LiInI (space group C2/m); DFT-r2SCAN; density 4.11 g/cm³; energy above competing phases 116 meV/atom; cohesive energy 2.56 eV/atom; states at Fermi level 0.18 per eV per atom
Li5Al6H4 (space group R-3m); DFT-r2SCAN; formation energy -0.24 eV per atom
NH4InBr2 (space group F-43m); r2SCAN+rVV10; formation energy -0.61 eV per atom
GeSiC2 (space group P-4m2); DFT (LDA); formation energy 0.07 eV per atom
MgZn2O3 (space group I4/mmm); DFT-r2SCAN; volume 9.6 Å³ per atom
CaCu (space group P2_1/m); DFT-r2SCAN; net magnetic moment 0.00 μB per atom
niggliite (PtSn); LAK; volume 21.1 Å³ per atom [experiment: volume 19.91 Å³/atom (diffraction)]
(NH4)2B4O7·H2O (space group C2); DFT-r2SCAN; density 1.54 g/cm³; energy above competing phases 19 meV/atom; cohesive energy 4.81 eV/atom
ThPoTe3 (space group P4/nmm); rev-vdW-DF2; density 8.30 g/cm³; energy above competing phases 37 meV/atom; states at Fermi level 0.46 per eV per atom
MgPo (space group F-43m), temperature: 300; Boltzmann equation in r2SCAN+rVV10; mean lattice thermal conductivity in r2SCAN with dispersion forces at 300 K 8.35 W/(m K)
lithium strontium vanadate (space group I-4); r2SCAN+rVV10; formation energy -2.90 eV per atom
KNa2Ag2Cl5 (space group I4/mmm); DFT-r2SCAN; formation energy -1.51 eV per atom
HfZr (space group P-6m2); DFT-PBE (remark: doubtful: the average over energy may be far from the value at the Fermi level itself, and can even change the other way); density of states within about 0.4 eV of the Fermi level 1.006 states/eV per atom
fcc barium; DFT-PBEsol; resistivity at 300 K 49.0 μΩ cm [experiment: Ba (BCC, Im-3m): resistivity 35 μΩ cm (298 K)]
rock-salt TiN (space group Fm-3m), at 7.5 GPa; PET-OMAD-S (machine-learned potential); volume 9.0 Å³ per atom [experiment: TiN (Fm-3m) at ambient pressure: volume 9.49 Å³/atom (diffraction)]
Na2FeBr4 (space group Cmmm); r2SCAN+rVV10; formation energy -1.30 eV per atom
Ga2AsS2 (space group P-3m1); r2SCAN+rVV10; formation energy -0.62 eV per atom
KAg2Br3 (space group P-4m2); r2SCAN+rVV10; formation energy -0.90 eV per atom
potassium tribromide (space group R-3m); r2SCAN+rVV10; change of the mean refractive index with pressure 53.64 10⁻³ per GPa; largest acousto-optic figure of merit for longitudinal sound 165.67 10⁻¹⁵ s³/kg; largest Brillouin figure n⁷p²/ρv 2297 10⁻⁹ m² s/kg
InAl2N3 (space group P3m1), (0001)-plane biaxial strain: +3%; PET-MAD-S 1.6 (machine-learned potential); volume 12.6 Å³ per atom
YRe2 (space group Fd-3m); PBEsol with the coupling to phonons; Sommerfeld coefficient γ 11.35 mJ/(mol K²)
KCuTiTe3 (space group Cmcm); r2SCAN+rVV10; largest atomic moment 0.21 μB; magnetisation 0.00 T; size of the spin polarisation at Fermi level 0.0 %; lead of parallel spins over the best other order -4 meV per magnetic atom
LiCaN (space group Pnma); r2SCANh; theoretical least direct gap 2.50 eV; density 2.40 g/cm³; energy above competing phases -39 meV/atom
Na4ClF3 (space group Pm-3m); HSE06@PBE; theoretical band gap 7.57 eV